First-principles data

formula & measured & method & remark & highest optical phonon frequency at Γ [1/cm] \\
\hline
rutile MgF$_2$ & highest zone-centre phonon = 515 cm⁻¹ (polarized Raman scattering at room temperature) & vdW-DF-cx & without LO-TO splitting & 495 \\